DFT results

When ordered Mg0.75Hg0.25S (P-43m) is calculated with PBEsol+D4, the hole conductivity effective mass (directional harmonic mean) is 0.529 m0, the shear modulus (VRH average) is 16.87 GPa, the E_Hill is 46.30 GPa, the C11 is 72.51 GPa and the C12 is 54.54 GPa. We ran r2SCAN+rVV10 on amorphous Si70Al30 oxynitride with 26% N (remark: a learned potential made the glass; this method failed its lab check; its conductivities tend to be low) and found that its Allen-Feldman thermal conductivity at 600 K is 1.35 W/m·K. When Hg2CdTe3 (Cc) is calculated with r2SCAN+rVV10, the avg. Bader charge (Hg) is 0.18 e, the avg. Bader charge (Cd) is 0.59 e and the avg. Bader charge (Te) is -0.31 e. When Fe2O(BO3) (Pmc21) is calculated with r2SCAN+U, the B–O nearest-neighbor distance is 1.36 Å and the Fe–O nearest-neighbor distance is 1.90 Å. We ran r2SCAN on MnGe (P213) and found that its largest site-resolved magnetic moment is 3.19 μ_B, its volume magnetization μ_0M is 0.00 T, its modulus of the electron spin polarization P(E_F) is 0.00 % and its E(lowest non-FM order) − E(FM) is -19 meV per magnetic atom. Experimentally, it has an ordered moment of 1.83 μB (B20 cubic, for Mn, 10 K, neutron powder diffraction) and a saturation moment per atom of 1 μB (cubic B20 (FeSi type), ceramic, high-field magnetisation). We ran r2SCAN on the lithium iron(III) oxide(10-10) surface (P63mc) and found that its surface energy per unit area is 0.90 J m⁻². When RuI2Br (Amm2) is calculated with r2SCAN+rVV10, the electric field gradient V_zz at Ru is 14.6 ×10²¹ V/m², the (V_xx − V_yy)/V_zz at the Ru site is 0.09, the size of the Ru NMR quadrupolar coupling C_Q is 163 MHz, the Ru NQR frequency ν_NQR (highest line) is 48.7 MHz, the electric field gradient V_zz at Br is -43.7 ×10²¹ V/m² and the (V_xx − V_yy)/V_zz at the Br site is 0.13. When PbMoF5 (C2/c) is calculated with r2SCAN+U, the hole mass 9° off the a-axis is 39 m0 and the b-axis hole effective mass is 40 m0. When Ca5Se4S (Immm) is calculated with r2SCAN+rVV10, the mean atomic volume is 25.2 Å^3/atom. We ran r2SCAN+rVV10 on NaNpH2Cl8 (P-1) and found that its mean Na Bader volume is 9.2 Å^3, its mean Np Bader volume is 16.9 Å^3, its mean H Bader volume is 4.2 Å^3 and its mean Cl Bader volume is 33.0 Å^3. We ran r2SCAN+rVV10 on C12H18Br2N2O2 (P-1) and found that its electron band mass is 24.00 m0. We ran r2SCAN+rVV10 on In2BiAs (I-42d) and found that its incompressibility is 48 GPa. We ran HSE06 on TlCrH2Cl8 (P-1) and found that its largest sphere-integrated Cr moment magnitude is 2.75 μ_B. When IrNiSi4 (R-3m) is calculated with revTPSS, the DOS near E_F (about ±0.2 eV) is 0.219 states/eV per atom. We ran r2SCAN+rVV10 on the (001) face of potassium oxopentachlororhenate(V) (Pnma) (Cl-terminated, with O, Cl and Cl beneath) and found that its surface energy per unit area is 0.23 J m⁻². We ran r2SCAN on NaCl-type lanthanum monotelluride and found that its magnetic moment per atom is 0.00 Bohr magnetons per atom. We ran r2SCAN on Cs2LiCl3 (Cmcm) and found that its ε_∞ (r2SCAN) is 2.55. When Cu2CdSnTe2S2 (Fmm2) is calculated with HSE06, the theoretical bandgap is 0.56 eV. When rubidium hexatitanate (C2/m) is calculated with HSE06, the high-frequency dielectric constant is 4.41, the refractive index (RI) is 2.10, the optical birefringence is 0.197, the below-bandgap Fresnel reflectance is 0.126 and the clamped-ion polarisability is 34.7 Å³ per formula unit. We ran HSE06 on RbTlIrCl6 (P312) and found that its theoretical bandgap is 0.72 eV. When MgPdPtIn (F-43m) is calculated with r2SCAN, the heat of formation is -0.74 eV atom⁻¹. We ran r2SCAN+U shifted to the HSE06 gap on Fe2ScF9 (P-3m1) and found that its long-wavelength limit of the optical refractive index n_∞ is 1.49, its high-frequency dielectric constant is 2.21, its refractive index at a wavelength of 589 nm is 1.50, its static electronic birefringence is 0.000, its Δn(589 nm) is 0.000 and its Abbe's number is 40. We ran LDA on SrIr2Si2 (I4/mmm) and found that its heat of formation is -0.92 eV atom⁻¹. When InSnSiSb (P3) is calculated with r2SCAN+rVV10, the magnetic moment per atom is 0.00 Bohr magnetons per atom.